Calculations on Ta$_2$Cr$_4$Zn$_3$N$_3$ (space group C2/c) with DFT-r2SCAN yield a resistivity times mean free path along worst axis of 102 ×10⁻¹⁶ Ω m².
Calculations on gamma-molybdenum monocarbide (space group P$\bar{6}$m2) ((0001) plane strained biaxially by +2%, remaining dimensions unchanged) with DFT-r2SCAN yield a density of states within about 0.2 eV of the Fermi level of 0.210 states/eV per atom, a mean Fermi velocity of 5.607 10⁵ m/s, an energy relative to the unstrained cell of 21.00 meV/atom and a mean in-plane stress, positive in tension of 15.56 GPa.
With DFT-r2SCAN, we obtain for trinickel phosphide (space group Pnma) an absorption of a small sphere in water (400 to 700 nm) of 21 μm²/μm³ and an absorption of a small sphere in water (700 to 1350 nm) of 5.1 μm²/μm³.
Calculations on Cs$_3$GaPu$_2$Br$_9$ (space group P$\bar{3}$m1) with DFT-HSE06 yield a computed band gap of 0.00 eV.
Calculations on La$_8$CuSn$_2$ (space group C2/m) with DFT-r2SCAN yield a net magnetic moment of 0.00 μB/atom.
With DFT-r2SCAN, we obtain for YCuGa$_5$ (space group P4/mmm) a resistivity times mean free path along worst axis of 12.9 ×10⁻¹⁶ Ω m².
With DFT-r2SCAN, we obtain for Y$_2$GaSi$_2$ (space group Immm) an electrons per atom (filled shells, Y 4d) of 2.2, a band centre from the Fermi level (filled shells, Y 4d) of -2.05 eV, an electrons per atom (filled shells, Ga 4s) of 1.1, a band centre from the Fermi level (filled shells, Ga 4s) of -6.43 eV, an electrons per atom (filled shells, Ga 4p) of 2.2 and a band centre from the Fermi level (filled shells, Ga 4p) of -3.13 eV.
Calculations on GaAl$_4$BP$_6$ (space group P3m1) with DFT-PBEsol yield a formation energy of -0.38 eV/atom.
With DFT-r2SCAN, we obtain for NiCu$_5$ (space group Cm) an electrons per atom (filled shells, Ni 3d) of 9.0, a band centre from the Fermi level (filled shells, Ni 3d) of -1.43 eV, an electrons per atom (filled shells, Cu 3d) of 9.8 and a band centre from the Fermi level (filled shells, Cu 3d) of -3.00 eV.
With DFT-HSE06, we obtain for Ba$_2$ZnBiP (space group P2$_1$/m) a computed band gap of 0.82 eV.
With r²SCAN+U, we obtain for ULi₂CsBr₆ (space group #15) a sizes of spin moments (with spin-orbit coupling, U) of 2.67 μB and a net spin moment (with spin-orbit coupling) of 2.90 μB per formula unit.
Calculations on Pd$_8$Ge$_2$As (space group C2/m) with DFT-r2SCAN yield a shear modulus of 32.8 GPa, a Young's modulus of 92.0 GPa, a Poisson ratio of 0.40, a density of 10.6 g/cm³, a hydrostatic bulk modulus of 158 GPa and a universal anisotropy index of 1.4.
Calculations on the (100) surface of K2NaNbO4 (space group I-4) (8.6 Å film) with DFT-HSE06 yield a surface ionization energy of 5.49 eV.
With DFT-PBEsol, we obtain for CdSb$_2$ (space group I4$_1$22) a lowest optical phonon at the zone centre (negative if imaginary) of 33.04 cm⁻¹.
Calculations on RuAl$_5$ (space group I4/mcm) with DFT-HSE06 (remark: doubtful: it includes the strain energy of another functional's geometry) yield a formation energy of -0.42 eV/atom.
With DFT-r2SCAN, we obtain for Ti$_2$Pd$_3$In$_2$ (space group R$\bar{3}$m) a mean Bader basin volume (Ti) of 10.8 Å³, a mean Bader basin volume (Pd) of 20.5 Å³ and a mean Bader basin volume (In) of 21.4 Å³.
Calculations on Sr$_3$Pd$_2$Ga$_4$ (space group C2/m) with DFT-r2SCAN yield a mean Bader basin volume (Sr) of 20.1 Å³, a mean Bader basin volume (Pd) of 29.6 Å³ and a mean Bader basin volume (Ga) of 26.0 Å³.
Calculations on the (1 0 0) face of Sr$_2$AlGeP (space group P2$_1$/m) (outermost layer SrP, subsurface Sr, from the bulk band edges) with DFT-HSE06 yield a surface electron affinity of 2.53 eV.
With DFT-r2SCAN, we obtain for MgZrPt (space group Pnma) a nearest neighbours (Zr–Pt) of 2.66 Å and a nearest neighbours (Mg–Pt) of 2.69 Å.
With r²SCAN+rVV10 with HSE06 band edges, we obtain for $\mathrm{Th_{K}}$ in K$_2$ThSeS$_2$ (space group C2/m) (2d site at (0, 0.5, 0.5), at the chemical potential limit giving the lowest defect formation energy) a formation energy with Fermi level in mid gap of -1.27 eV.
With DFT-r2SCAN, we obtain for V$_8$Mn (space group I4/mmm) a magnetisation of 0.11 T and a spin polarisation at Fermi level of -3 %.
With DFT-r2SCAN, we obtain for HfTi$_4$N$_6$ (space group Cmcm) a states at the Fermi level of 0.33 per eV per atom.
With DFT (LDA), we obtain for InB$_2$N$_3$ (space group P6$_3$/m) a mean electron effective mass of 0.29 m_e.
With r²SCAN+rVV10, we obtain for Tl$_2$HgSnS$_4$ (space group I$\bar{4}$2m) a quadrupole coupling size (S) of 17.0 MHz and a highest NQR line (S) of 9.66 MHz.
With DFT-r2SCAN, we obtain for BaInSn2 (space group Pnma) a mean Bader basin volume (Ba) of 30.3 Å³, a mean Bader basin volume (In) of 31.4 Å³ and a mean Bader basin volume (Sn) of 35.9 Å³.
Calculations on Sc$_3$PtCu$_2$ (space group P$\bar{3}$m1) with DFT-r2SCAN yield a reflectance (450 nm) of 25 %, a reflectance (550 nm) of 38 %, a reflectance (633 nm) of 52 % and a reflectance (650 nm) of 55 %.
With DFT-r2SCAN, we obtain for cubic BAs (space group F-43m) a volume of 13.7 Å³/atom. In experiments on it, the volume is 13.63 Å³/atom (diffraction).
With HSE06+SOC, we obtain for LaZnSn (space group P63/mmc) a undoped Seebeck coefficient (300 K) of -17 μV/K, a undoped Seebeck coefficient (600 K) of -30 μV/K and a undoped Seebeck coefficient (900 K) of -37 μV/K.
Calculations on Sc$_3$IrGa$_3$Si$_2$ (space group P$\bar{6}$2m) with DFT-r2SCAN yield a permittivity at 633 nm (ε1) of 13 and a permittivity at 633 nm (ε2) of 20.
Calculations on Bi$_6$WO$_{12}$ (space group R$\bar{3}$) (applied [1$\bar{1}$00]–[11$\bar{2}$0] shear of +3%) with DFT-r2SCAN yield a lowest optical phonon at the zone centre (negative if imaginary) of 62.26 cm⁻¹, a mean electronic relative permittivity of 6.023 and a long-wavelength refractive index (mean over directions) of 2.454.
With DFT-r2SCAN, we obtain for TiW (space group P2$_1$/m) an electrons per atom (filled shells, Ti 3d) of 2.9, a band centre from the Fermi level (filled shells, Ti 3d) of -1.39 eV, an electrons per atom (filled shells, W 5d) of 5.1 and a band centre from the Fermi level (filled shells, W 5d) of -2.16 eV.
With r²SCAN+rVV10, we obtain for a-As–Se (42 at.% As and 58 at.% Se) (remark: a learned potential made the glass; this method failed its lab check; its conductivities tend to be low) a Allen-Feldman thermal conductivity at 300 K of 0.154 W/(m K) and a thermal diffusivity at 300 K of 0.113 mm²/s.